Computed values

1. Sr3GaN3 (P63/m): DFT-r2SCAN volume 19 Å³ per atom; vs experiment: volume 19.25 Å³/atom (235 K, diffraction)
2. triclinic Sn<sub>2</sub>Cu<sub>4</sub>Ba<sub>2</sub>SeS<sub>5</sub>Te<sub>2</sub> (P1): DFT-PBEsol volume 25 Å³ per atom
3. Ag2HfSiO5 (P21/c): DFT-r2SCAN density 7.33 g/cm³, energy above competing phases 38 meV/atom, cohesive energy 5.75 eV/atom
4. tetragonal CdMgSi<sub>2</sub>As<sub>4</sub> (001) (I-4), outermost layer half a layer of As, subsurface MgSi, from the bulk band edges: DFT-r2SCAN surface ionization energy 5.5 eV